Simulation summary

We ran HSE06 + SOC on the InAs/AlSb0.9375As0.0625 heterojunction (substrate: InAs(001)) and found that its electron barrier from the first layer into the second is 1.363 eV, its hole barrier from the first layer into the second is -0.198 eV, its calculated first layer's gap is 0.300 eV and its calculated second layer's gap is 1.465 eV.
When Zr2W2N3 [C2/m] (-1.6% uniaxial deformation along [100]) is calculated with BLYP, the density of states within about 0.2 eV of the Fermi level is 0.263 states/eV per atom.
We ran r2SCAN+rVV10 on rock-salt cesium hydride and found that its vibrational free energy (50 K) is 53 meV/atom, its vibrational free energy (100 K) is 45 meV/atom, its vibrational free energy (200 K) is 19 meV/atom, its vibrational free energy (298 K) is -14 meV/atom, its vibrational free energy (600 K) is -152 meV/atom and its vibrational free energy (1000 K) is -392 meV/atom.
We ran r2SCAN on N migration by the vacancy mechanism in Y2O3 (bixbyite, on O's site, paired with a vacancy of O, charge +1) (remark: this method missed its lab check) and found that its migration barrier (in all three dimensions) is 1.46 eV.
When AgPbPuCl6 [P42nm] is calculated with r2SCAN+rVV10, the energy above hull is 74 meV/atom, the cohesive energy is 3.66 eV/atom, the density is 4.83 g/cm³ and the formation energy with spin-orbit coupling is -1.629 eV/atom.
When hole transport in C7H2Ag2O6 [C2/c] is calculated with HSE06 + SOC, the Seebeck coefficient at 300 K (doping 1e+18 per cm³) is 592 μV/K, the Seebeck coefficient at 300 K (doping 1e+19 per cm³) is 394 μV/K, the Seebeck coefficient at 300 K (doping 1e+20 per cm³) is 203 μV/K and the Seebeck coefficient at 300 K (doping 1e+21 per cm³) is 63 μV/K.
When I4/mmm MoSi2(110) on R-3m NaYS2(10-14), fit 2 is calculated with r2SCAN+rVV10 (remark: this method failed a lab check: work of separation), the work of separation is 1.10 J/m².
We ran r2SCAN+U on La4Ni3FeO12 [P-1] and found that its electrons per atom (filled shells, Fe 3d) is 5.6, its band centre from the Fermi level (filled shells, Fe 3d) is -6.39 eV, its electrons per atom (filled shells, O 2p) is 4.9 and its band centre from the Fermi level (filled shells, O 2p) is -3.07 eV.
We ran HSE06 on AuSiF6 [P-1] and found that its electronic permittivity is 2.37, its refractive index is 1.54, its birefringence is 0.151, its reflectance below the gap is 0.045 and its electronic polarisability is 7.56 Å³ per formula unit.
When La2MoO6 [I-42m] is calculated with GW (G₀W₀@r2SCAN), the calculated band gap is 5.8 eV. Experimentally, it has a band gap of 3.65 eV (powder, absorption edge from reflection spectrum).
When GeH3Cl (chlorogermane) [Cmc21] (external pressure of 2 GPa) is calculated with HSE06+D3 (remark: without LO-TO splitting), the highest zone-center phonon frequency is 2255 cm-1.
We ran r2SCAN on TaMo2Si6 [C222] and found that its resistivity times mean free path along worst axis is 55.7 ×10⁻¹⁶ Ω m².
When LaPdGe [P-6m2] is calculated with r2SCAN, the field gradient Vzz (La) is -3.02 ×10²¹ V/m², the field gradient's asymmetry (La) is 0.00, the quadrupole coupling size (La) is 15.0 MHz, the highest NQR line (La) is 3.22 MHz, the field gradient Vzz (Pd) is 19.8 ×10²¹ V/m² and the field gradient's asymmetry (Pd) is 0.00.
We ran r2SCAN on PdAlSi [F-43m] and found that its states at the Fermi level is 0.32 per eV per atom.
When the orthorhombic Nb2C (100)/β-TeO3 (10-11) interface is calculated with r2SCAN+rVV10 (remark: this method failed a lab check: work of separation), the work of separation is 5.74 J/m².
When Mg2CoRhAs2 [Ibam] is calculated with r2SCAN, the volume is 16 Å³/atom.